| compound | symmetry | case | expt. | theory | remark | result |
|---|---|---|---|---|---|---|
| AlV3O9 | C2/c | - | - | r²SCAN | - | isochoric specific heat at 298 K 0.701 J/(g K) |
| Cs2SbI5 | I4mm | - | - | r2SCAN+rVV10 | - | energy of formation -1.09 eV per atom |
| Cs2MgTiTe4 | Fddd | - | - | r2SCAN+rVV10 | - | mean Bader charge (Cs) 0.80 e; mean Bader charge (Mg) 1.59 e; mean Bader charge (Ti) 1.49 e; mean Bader charge (Te) -1.17 e |
| ZrRuCoP2 | I-4m2 | - | - | HSE | - | density of states within about 0.2 eV of the Fermi level 0.293 states/eV per atom |
| Sr3CoSb2O9 | C2/m | - | - | HSE | - | calculated least direct gap 2.32 eV; calculated band gap with spin-orbit coupling 2.32 eV |
| Nb2FePtSn2 | I-42d | -3% biaxial strain in the (100) plane | - | r²SCAN | without LO-TO splitting | top optical phonon 290 cm⁻¹ |
| NiVF6 | P-1 | - | - | r2SCAN+U | - | mean phonon frequency (Ni) 228 cm-1; mean phonon frequency (V) 372 cm-1; mean phonon frequency (F) 312 cm-1 |
| RuOF | P42/m | - | - | r²SCAN | - | field gradient Vzz (Ru) -9.03 ×10²¹ V/m²; field gradient's asymmetry (Ru) 0.31; quadrupole coupling size (Ru) 100 MHz; highest NQR line (Ru) 29.6 MHz; field gradient Vzz (O) -7.23 ×10²¹ V/m²; field gradient's asymmetry (O) 0.14 |
| Zr6Fe2Pd | Immm | - | - | r²SCAN | - | energy of formation -0.11 eV per atom |
| columbite-type magnesium niobate | - | (110)-oriented surface, O termination above O and MgNb | - | r²SCAN | - | calculated gap at face 3.82 eV |
| Pd5Cu3 | Cmmm | - | - | r²SCAN | - | permittivity at 633 nm (ε1) -12; permittivity at 633 nm (ε2) 18 |
| C54 RuAl2 | - | P atom occupying a Ru lattice site, 1 out of 8 | undoped RuAl2 (Fddd): band gap 0.3 eV (polycrystal, 95% dense, Arrhenius fit of resistivity above 500 K) | HSE | - | calculated widest gap near the Fermi level 0.293 eV; calculated gap between filled and empty levels 0.000 eV |
| BaAg2Au | R3m | - | - | r²SCAN | - | field gradient Vzz (Ba) -6.85 ×10²¹ V/m²; field gradient's asymmetry (Ba) 0.00; quadrupole coupling size (Ba) 39.1 MHz; highest NQR line (Ba) 19.5 MHz |
| Na2LaBiSe4 | P2/m | - | - | r2SCAN+rVV10 shifted to the HSE06 gap | - | calculated onset above band gap 0.50 eV; onset of direct absorption at 10 per μm 3.08 eV; direct absorption at 589 nm 0.00 per μm; efficiency of an ideal solar cell 0.5 μm thick by direct absorption 8.8 % |
| Sc6PtAs2 | P-62m | - | - | r²SCAN | - | volume 20.4 Å³ per atom |
| Hf2Pt2AlSb | I-42d | - | - | HSE06 + spin-orbit coupling | - | undoped conductivity over relaxation time (600 K) 4.1e-05 ×10¹⁸ per Ω m s; undoped conductivity over relaxation time (900 K) 0.0044 ×10¹⁸ per Ω m s |
| HgBeS2 | I-42d | - | - | r²SCAN | - | energy of formation -0.69 eV per atom |
| SrZn2Al | Cmcm | - | - | r²SCAN | - | states at the Fermi level per eV per atom of its element (Sr 4d) 0.54; states at the Fermi level per eV per atom of its element (Zn 3d) 0.010; states at the Fermi level per eV per atom of its element (Al 3p) 0.46 |
| CsLuCdTe3 | Cmcm | - | - | r2SCAN + spin-orbit coupling | - | undoped Seebeck coefficient (a, 900 K) -298 μV/K; undoped Seebeck coefficient (b, 900 K) 700 μV/K; undoped Seebeck coefficient (c, 900 K) 410 μV/K |
| ilmenite-type MgMnO3 | - | - | - | HSE | - | free path beyond which half of the heat is carried at 300 K by the Boltzmann equation in HSE06 56.3 nm; share of the heat-carrying phonons' scattering that is by four-phonon collisions at 300 K by the Boltzmann equation in HSE06 4.0 % |
| Zr4PdHg | P4/mmm | - | - | PET-OMat-S (machine-learned potential) | without LO-TO splitting | top optical phonon 210 cm⁻¹ |
| Ca4Ta2O9 | P21/c | Ta vacancy, site 4e at 0.17 0.51 0.34 | - | r2SCAN with HSE06 band edges | - | zero phonon line (electron capture at charge -4) 2.82 eV; relaxation energy (electron capture at charge -4) 0.98 eV; mean phonon energy (electron capture at charge -4) 54 meV; lower bound on the Huang Rhys factor (electron capture at charge -4) 18.2; classical barrier to nonradiative capture (electron capture at charge -4) 0.86 eV; emission peak if radiative (electron capture at charge -4) 1.84 eV |
| La3Al2TiO9 | C2/m | - | - | r2SCAN+U | - | mean spins with what they induce (Ti) 1 μB |
| La4Sb2N | I4/mmm | - | - | r2SCAN+rVV10 | - | quadrupole coupling size (N) 2.42 MHz; highest NQR line (N) 1.81 MHz |
| epsilon-FeSi-type nickel monosilicide | - | +1.2% uniaxial deformation along [111] | - | PET-OMat-S (machine-learned potential) | - | energy relative to the unstrained cell 0.669 meV/atom; uniaxial stress, positive in tension 1.591 GPa |
| sodium beryllate | P21/c | - | - | r²SCAN | - | calculated least direct gap 3.57 eV |
| AgSeF6 | Fm-3m | constrained to the AgTeF6 lattice | - | GGA-PBEsol | - | lowest optical phonon at the zone centre (negative if imaginary) 72.84 cm⁻¹ |
| Cs4SnGe8 | P1 | - | - | r²SCAN | - | volume 38.9 Å³ per atom |
| SrPtSi3 | I4mm | - | - | r²SCAN | - | bulk modulus 106 GPa |
| orthorhombic ditungsten carbide | - | O interstitial | - | r²SCAN | - | binding energy of one added O atom 0.27 eV; volume that one added O atom takes up 7.9 Å³; change of the cell's net moment with one O atom added 0.00 μB |
| CaCo3CuB | P6/mmm | under biaxial strain of -1.5% in the (0001) plane | - | r²SCAN | - | density of states within about 0.4 eV of the Fermi level 0.745 states/eV per atom; spin polarisation near the Fermi level -58.65 %; largest spin moment on one atom 1.067 μB |
| Bi3In5S12 | C2/m | Sn on Bi's site, site 4i at 0.45 0 0.29 | - | r2SCAN with HSE06 band edges | - | transition level above valence band (+1/-1) 0.85 eV; transition level below conduction band (+1/-1) 1.24 eV |